First-principles data

| crystal | symmetry | case | functional | remark | result | experiment |
|---|---|---|---|---|---|---|
| Cu3SnSe2S2 | C2 | - | DFT (r2SCAN) | - | states at Fermi level with spin-orbit coupling 0.49 per eV per atom | - |
| CaPtV2O8 | P-3m1 | - | DFT (r2SCAN) | - | electron density of states mass 14 m_e; effective density of conduction states at 300 K 1.3e+21 per cm³; distance to the next conduction band 0.00 eV; hole mass 2.1 m_e; hole density of states mass 4.3 m_e; effective density of valence states at 300 K 2.3e+20 per cm³ | - |
| Rb4RhAsCl12 | P4/mmm | - | r2SCAN+rVV10 | - | magnetisation 0.006 T; spin polarisation at Fermi level -47 % | - |
| Nb3MoMn2 | P4/mmm | - | DFT (r2SCAN) | - | bulk modulus 139 GPa | - |
| Ba2Mn3Sb2O2 | I4/mmm | (1 0 1) surface plane, top layer Sb, then Mn | DFT (r2SCAN) | - | work function 3.05 eV | - |
| Pb3O4 | P42/mbc | electrons | HSE06 + spin-orbit coupling | - | Seebeck coefficient at 900 K (doping 1e+18 per cm³) -512 μV/K; Seebeck coefficient at 900 K (doping 1e+19 per cm³) -317 μV/K; Seebeck coefficient at 900 K (doping 1e+20 per cm³) -141 μV/K | - |
| PdCoO2(0001) grown on CoSi2(111) | - | - | r2SCAN+rVV10 | - | work of separation 4.93 J/m²; shortest distance across 2.21 Å; contact potential -0.749 eV | - |
| SrClI | P4/nmm | - | GW (G₀W₀@HSE06) | - | theoretical smallest direct gap 6.323 eV | - |
| Pd2Co3Pt2Ni | I-4m2 | -0.75% biaxial strain in the (100) plane | hybrid DFT (HSE06) | - | net moment 1.13 μB/atom | - |
| NiAs-type VP | P63/mmc | started as NiAs type | DFT (r2SCAN) | - | volume 13.3 Å³/atom | volume 13.62 Å³/atom (diffraction) |
| pyrochlore Gd2Zr2O7 | - | - | DFT (r2SCAN) | - | mean electron mass 0.83 m_e | - |
| ZrTiSe4 | P2/m | - | DFT (LDA) | - | volume 21.6 Å³/atom | volume 23.13 Å³/atom (diffraction) |
| hexagonal La2O3 | - | nitrogen on the oxygen site (NO) | hybrid DFT (HSE06) | - | net spin moment (charge 0) 1 μB; net spin moment (charge -1) 0 μB | - |
| Zr4InC2Sb | P-6m2 | - | DFT (r2SCAN) | - | shear modulus 74.0 GPa; Young's modulus 187 GPa; Poisson ratio 0.26; density 7.13 g/cm³; hydrostatic bulk modulus 132 GPa; universal anisotropy index 0.13 | - |
| MgAu2O4 | I41/a | - | DFT (r2SCAN) | - | lowest optical phonon at the zone centre (negative if imaginary) -75.15 cm⁻¹; mean electronic relative permittivity 6.779; long-wavelength refractive index (mean over directions) 2.604 | - |
| ordered Zr1.5Ti0.5PTe2 | Pm | - | HSE06+D3(BJ) | without LO-TO splitting | top optical phonon 401 cm-1 | - |
| alpha-Ga2O3 | R-3c | (0001) surface, ending in Ga over 3 O | DFT (r2SCAN) | - | outer atoms move out from slab middle (Ga) -0.70 Å | - |
| CuAs2Cl | R3m | - | hybrid DFT (HSE06) | - | theoretical band gap 1.04 eV | - |
| Sn(SeO3)2 | Pa-3 | - | DFT (r2SCAN) | - | electron density of states mass 0.43 m_e; effective density of conduction states at 300 K 7.1e+18 per cm³; distance to the next conduction band 1.39 eV; hole mass 11 m_e; hole density of states mass 24 m_e; effective density of valence states at 300 K 2.9e+21 per cm³ | - |
| ordered Cd0.5Zn0.5S0.75Se0.25 | R3m | - | DFT (LDA) | - | bulk modulus 70 GPa | - |
| Ag2HgSnSeS3 | Cm | electrons | r2SCAN + spin-orbit coupling | The undoped crystal's own electrons and holes change the coefficient by 10 μV/K or more up to 10¹⁸ per cm³ at 600 K and up to 10¹⁹ at 900 K, and the second set's often at heavier doping and lower temperature too. Those values hang on the gap, and on giving electrons and holes the same relaxation time. r2SCAN usually makes a gap too narrow. HSE06 gives these bands a gap of 0.83 eV | Seebeck coefficient at 300 K (doping 1e+18 per cm³) -173 μV/K; Seebeck coefficient at 300 K (doping 1e+19 per cm³) -62 μV/K; Seebeck coefficient at 300 K (doping 1e+20 per cm³) -24 μV/K | - |
| claudetite (As2O3) | - | - | HSE06+D3 | - | volume 15.3 Å³/atom | volume 16.25 Å³/atom (100 K, diffraction) |
| Pnma Li3PO4(101) on Imma Zn2SnO4(001) [spinel (100)] | - | - | r2SCAN+rVV10 | - | work of separation 1.23 J/m²; shortest distance across 1.83 Å; interface dipole -0.916 eV | - |
| K3Co2F7 | C2 | - | r2SCAN+U and HSE06 | - | strongest infrared line 378 cm-1; strongest infrared line's intensity 345 km/mol; total infrared intensity 2313 km/mol; highest polar longitudinal frequency 515 cm-1 | - |
| RuPt2Au | R-3m | - | DFT (r2SCAN) | - | shear modulus 70.6 GPa; Young's modulus 193 GPa; Poisson ratio 0.37; density 18.6 g/cm³; hydrostatic bulk modulus 238 GPa; universal anisotropy index 0.74 | - |
| Y2PdSb2 | P63mc | - | r2SCAN+rVV10 | - | volume 25.2 Å³/atom | - |
| beta-SrCN2 | - | - | DFT (r2SCAN) | - | field gradient Vzz (N) 1.39 ×10²¹ V/m²; field gradient's asymmetry (N) 0.00; quadrupole coupling size (N) 0.685 MHz; highest NQR line (N) 0.514 MHz | - |
| Sc6TeSe5 | C2/m | - | DFT (r2SCAN) | - | states at the Fermi level per eV per atom of its element (Sc 3d) 1.01; states at the Fermi level per eV per atom of its element (Te 5s) 0.005; states at the Fermi level per eV per atom of its element (Te 5p) 0.074; states at the Fermi level per eV per atom of its element (Se 4p) 0.053 | - |
| BaAuGa2Al | I-4m2 | - | PET-MAD-S 1.6 (machine-learned potential) | without LO-TO splitting | top optical phonon 245 cm-1 | - |
| orthorhombic CaTiO3 | - | calcium monovacancy (VCa) | hybrid DFT (HSE06) | By its imaginary polar vibration the perfect crystal would distort at 0 K, and these numbers are for the undistorted form | transition level above valence band (+4/+3) 0.91 eV; transition level below conduction band (+4/+3) 3.01 eV; transition level above valence band (+3/+2) 1.00 eV; transition level below conduction band (+3/+2) 2.92 eV; transition level above valence band (+2/-2) 1.24 eV; transition level below conduction band (+2/-2) 2.68 eV | - |
| Ag3PdF6 | P21/c | - | DFT (r2SCAN) | - | mean spins with what they induce (Pd) 1 μB | - |
| PbCd4Se5 | I4/mmm | - | DFT (r2SCAN) | - | lattice constant a 4.121 Å; lattice constant c 28.69 Å; density 7.171 g/cm³; mean distance to the nearest neighbour 2.815 Å | - |